galena (PbS) (Fm-3m), Cu-for-Pb substitution, 25% Cu by r2SCAN+rVV10 -> computed largest E_g near the Fermi energy 0.277 eV, computed highest occupied to lowest unoccupied eigenvalue gap 0.000 eV; vs measured: undoped PbS (Fm-3m): band gap 0.41 eV (powder, diffuse reflectance)
In5GaP4Sb2 (Cm) by B1WC -> computed largest E_g near the Fermi energy 0.287 eV, computed highest occupied to lowest unoccupied eigenvalue gap 0.287 eV
O7 Si2 Sn1 Zn1 (C2/c), neutral interstitial Sn, 44-atom cell by CAM-B3LYP -> computed largest E_g near the Fermi energy 5.548 eV, computed highest occupied to lowest unoccupied eigenvalue gap 5.548 eV
Hf3 S4 Se6 Ti2, neutral S vacancy (site 2 of 4) in a sheet, 30-atom cell by DFT-HSE06 -> computed largest E_g near the Fermi energy 1.075 eV, computed highest occupied to lowest unoccupied eigenvalue gap 0.000 eV
Cs3 Ir1 O4 (I4/mmm), N-for-O substitution, 1 in 16 by DFT-HSE06 -> computed largest E_g near the Fermi energy 1.720 eV, computed highest occupied to lowest unoccupied eigenvalue gap 1.720 eV, total spin magnetic moment of the cell 5 μB, maximum spin magnetic moment on a single atom 0.806 μB
wolframite-type ZnWO4, Sn-for-W substitution, 1 in 4 by HSEsol -> computed largest E_g near the Fermi energy 2.433 eV, computed highest occupied to lowest unoccupied eigenvalue gap 1.874 eV, total spin magnetic moment of the cell 2 μB, maximum spin magnetic moment on a single atom 0.734 μB
Ag1 In1 Se4 Si1 (I-4), Cd-for-Ag substitution, 12.5% Cd by DFT-HSE06 -> computed largest E_g near the Fermi energy 2.094 eV, computed highest occupied to lowest unoccupied eigenvalue gap 0.000 eV
Ag2 S1 Te1 (Pc), neutral S vacancy, 32-atom cell by revPBE0 -> computed largest E_g near the Fermi energy 1.797 eV, computed highest occupied to lowest unoccupied eigenvalue gap 1.797 eV